First-principles data

Within GGA-PBEsol, ZnSiSe$_3$ (#148) is found to have an elastic constant C13 of 10.64 GPa, an elastic constant C33 of 24.63 GPa, an elastic constant C44 of 4.47 GPa and a Poisson's ratio (Hill average) of 0.295. Within HSE06 hybrid DFT, Y2Se3 (R-3c) is found to have an elastic constant C13 of 47.31 GPa, an elastic constant C33 of 87.43 GPa, an elastic constant C44 of 28.37 GPa, a Poisson's ratio (Hill average) of 0.336, a longitudinal speed of sound in a polycrystal of 4.442 km/s and a transverse speed of sound in a polycrystal of 2.210 km/s. Within HSE06 hybrid DFT, Ti$_2$ZnGa (#123) is found to have an elastic constant C13 of 104.1 GPa, an elastic constant C33 of 156.4 GPa, an elastic constant C44 of 110.0 GPa, a Poisson's ratio (Hill average) of 0.313, a longitudinal speed of sound in a polycrystal of 5.560 km/s and a transverse speed of sound in a polycrystal of 2.901 km/s. Within GGA-PBEsol, MgBeSi$_2$P$_4$ (#82) is found to have an elastic constant C13 of 66.39 GPa, an elastic constant C33 of 129.4 GPa, an elastic constant C44 of 59.64 GPa, a Poisson's ratio (Hill average) of 0.273, a longitudinal speed of sound in a polycrystal of 7.868 km/s and a transverse speed of sound in a polycrystal of 4.394 km/s. CsScO$_2$ (#194) was studied in HSE06 hybrid DFT, where its elastic constant C13 equals 31.45 GPa, its elastic constant C33 equals 201.2 GPa, its elastic constant C44 equals 28.20 GPa, its Poisson's ratio (Hill average) equals 0.275, its longitudinal speed of sound in a polycrystal equals 5.635 km/s and its transverse speed of sound in a polycrystal equals 3.138 km/s. Within r2SCAN meta-GGA, YCoC (P42/mmc) is found to have an elastic constant C13 of 65.09 GPa, an elastic constant C33 of 208.7 GPa, an elastic constant C44 of 56.10 GPa, a largest spin moment on one atom of 1.239 μB, a Poisson's ratio (Hill average) of 0.278 and a longitudinal speed of sound in a polycrystal of 6.087 km/s. Mn$_2$Co$_3$Ge (#164) (at 6 GPa) was studied in r2SCAN meta-GGA, where its elastic constant C13 equals 122.7 GPa, its elastic constant C33 equals 466.0 GPa, its elastic constant C44 equals 106.7 GPa, its largest spin moment on one atom equals 3.129 μB, its Poisson's ratio (Hill average) equals 0.278 and its longitudinal speed of sound in a polycrystal equals 6.750 km/s. AlB2-type magnesium diboride (#191) was studied in GGA-PBEsol, where its elastic constant C13 equals 35.84 GPa, its elastic constant C33 equals 270.0 GPa, its elastic constant C44 equals 77.68 GPa, its Poisson's ratio (Hill average) equals 0.181, its longitudinal speed of sound in a polycrystal equals 10.88 km/s and its transverse speed of sound in a polycrystal equals 6.789 km/s. In the lab, it shows a Poisson's ratio of 0.183 (ceramic, resonant ultrasound spectroscopy). Within GGA-PBEsol, ordered NaNbSe$_{1.5}$S$_{0.5}$ (#156) is found to have an elastic constant C13 of 36.39 GPa, an elastic constant C33 of 121.0 GPa, an elastic constant C44 of 37.91 GPa, a Poisson's ratio (Hill average) of 0.239, a longitudinal speed of sound in a polycrystal of 4.939 km/s and a transverse speed of sound in a polycrystal of 2.892 km/s. Ti2WRh (P4/mmm) was studied in HSE06 hybrid DFT, where its elastic constant C13 equals 139.7 GPa, its elastic constant C33 equals 350.8 GPa, its elastic constant C44 equals 88.56 GPa, its Poisson's ratio (Hill average) equals 0.331, its longitudinal speed of sound in a polycrystal equals 5.556 km/s and its transverse speed of sound in a polycrystal equals 2.793 km/s.